Computed values

In experiments on unstrained ScB2 (P6/mmm), the resistivity is 15 μΩ cm (295 K). DFT (PBEsol) gives AlB2-type ScB2 (space group P6/mmm) (biaxially strained by +1.6% in the (10-10) plane, cell otherwise fixed) an intrinsic resistivity at 300 K of 8.8 μΩ cm.
In experiments on LiRb2AsO4 (Cmc21), the volume is 16.88 Å³/atom (diffraction). DFT (r2SCAN) gives LiRb2AsO4 (space group Cmc21) a volume of 16.7 Å3/atom.
Experimentally, unstrained GaAs (sphalerite, F-43m) has a band gap of 1.42 eV (298 K). GW (G0W0@PBE) predicts that ZB GaAs ((001) biaxial strain, ε = -1.5%) has a theoretical lowest direct band-gap energy E_dir of 1.424 eV.
DFT (PBE) predicts that Mn2Au5 (space group C2/m) has a magnetic moment per atom of 0.00 μ_B/atom.
DFT (r2SCAN) gives LaGeSbO6 (space group P312) a theoretical density of 5.97 g/cc, an E_compound − E_competing phases of -37 meV/atom and a cohesion energy of 5.41 eV atom⁻¹.
SevenNet-l3i5 (machine-learned potential) predicts that VWN (space group R3m) has a bulk modulus K of 260 GPa.
DFT (r2SCAN) gives Sr3Sb2O3 (space group P63mc) a volume of 23.8 Å3/atom.
Measurements on unstrained TiN (Fm-3m) find a plasma energy of 7 eV. DFT (PBE) predicts that δ-TiN (ε = -3.6% along [110], all other strain components zero) has a D(E) averaged from about 0.2 eV below to about 0.2 eV above E_F of 0.409 states/eV per atom, an average Fermi velocity of 7.109 10⁵ m/s, a ħω_p (directional average) of 7.849 eV, a (ρλ)_avg over directions of 5.954 10⁻¹⁶ Ω m², an E(ε) − E(0) of 21.90 meV/atom and a σ (uniaxial, tension positive) of -20.95 GPa.
HSE06 with spin-orbit coupling gives K2SiP2 (space group Ibam) a theoretical band gap E_g of 1.98 eV.
DFT (r2SCAN) gives UGd2O5 (space group R-3m) a theoretical density of 9.38 g/cc and a cohesion energy of 7.13 eV atom⁻¹.
DFT (r2SCAN) predicts that AlScGe (space group I4/mmm) has a volume of 17.9 Å3/atom.
DFT (r2SCAN) gives CeFeRuB6 (space group Imm2) an E_form of -0.48 eV atom⁻¹.